Calculated properties

Formula	Symmetry	Method	Result	experiment
Y₂GeAs₂	P3m1, trigonal	r2SCAN	elastic shear modulus 41 GPa; E-modulus 103 GPa	-
WMoSe₂S₂	P3m1, trigonal	r²SCAN+rVV10	elastic shear modulus 39.2 GPa; E-modulus 95.1 GPa; Poisson's ratio σ 0.21; mass density 7.19 g/cm³; bulk modulus 40.1 GPa; universal anisotropy index A^U 5.0	-
CoNi₆Sb	P4/mmm, tetragonal	r2SCAN	elastic shear modulus 86.6 GPa; E-modulus 227 GPa; Poisson's ratio σ 0.31; mass density 9.51 g/cm³; bulk modulus 196 GPa; universal anisotropy index A^U 0.32	-
MnMoTeO6	P21212	r²SCAN+U+rVV10	elastic shear modulus 32 GPa; E-modulus 83 GPa	-
BiOS	Cmce, orthorhombic	r²SCAN+rVV10	elastic shear modulus 38 GPa; E-modulus 101 GPa	-
Ca₃Pt₃Ga	Cmcm, orthorhombic	r2SCAN	elastic shear modulus 30.5 GPa; E-modulus 80.9 GPa; Poisson's ratio σ 0.33; mass density 8.40 g/cm³; bulk modulus 77.0 GPa; universal anisotropy index A^U 0.20	-
TiNiAl5	P4/mmm	r2SCAN	elastic shear modulus 71.9 GPa; E-modulus 180 GPa; Poisson's ratio σ 0.25; mass density 3.77 g/cm³; bulk modulus 120 GPa; universal anisotropy index A^U 0.15	-
Ca2LaSiN	P4/mmm	r2SCAN	elastic shear modulus 55.4 GPa; E-modulus 132 GPa; Poisson's ratio σ 0.19; mass density 3.77 g/cm³; bulk modulus 70.7 GPa; universal anisotropy index A^U 0.03	-
Hf₄In₃	P6/mmm, hexagonal	r2SCAN	elastic shear modulus 79.8 GPa; E-modulus 194 GPa; Poisson's ratio σ 0.21; mass density 11.7 g/cm³; bulk modulus 112 GPa; universal anisotropy index A^U 0.03	-
Ca3Pd4P4	Pmmm	r2SCAN	elastic shear modulus 47.6 GPa; E-modulus 124 GPa; Poisson's ratio σ 0.30; mass density 5.54 g/cm³; bulk modulus 100 GPa; universal anisotropy index A^U 0.24	-
Mg₅Zr	P4/mmm, tetragonal	r2SCAN	elastic shear modulus 29.5 GPa; E-modulus 73.4 GPa; Poisson's ratio σ 0.25; mass density 2.64 g/cm³; bulk modulus 47.8 GPa; universal anisotropy index A^U 4.1	-
Li₂SrRuSi	P4/nmm, tetragonal	r2SCAN	elastic shear modulus 17 GPa; E-modulus 45 GPa	-
Ba₄NTe₂	I4/mmm, tetragonal	r²SCAN+rVV10	elastic shear modulus 12.6 GPa; E-modulus 33.7 GPa; Poisson's ratio σ 0.34; mass density 5.34 g/cm³; bulk modulus 34.7 GPa; universal anisotropy index A^U 2.9	-
α-diniobium carbide	Pnma, orthorhombic	r²SCAN+rVV10	elastic shear modulus 129 GPa; E-modulus 328 GPa	-
Rb2Ni(H2P2O7)2·2H2O	P-1	r²SCAN+U	elastic shear modulus 13.0 GPa; E-modulus 33.1 GPa; Poisson's ratio σ 0.27; mass density 2.81 g/cm³; bulk modulus 23.0 GPa; universal anisotropy index A^U 2.6	-
G-phase Mn₆Ni₁₆Si₇	-	r2SCAN	elastic shear modulus 93 GPa; E-modulus 238 GPa	Young's modulus = 220 GPa (polycrystal, Berkovich nanoindentation)